Calculated properties

When unstrained BAs (F-43m) is measured, the volume is 13.63 Å³/atom (diffraction). cubic boron arsenide (-2.4% biaxial strain parallel to (111)) was studied in GGA-PBE, where its cell volume per atom equals 13 Å³ per atom.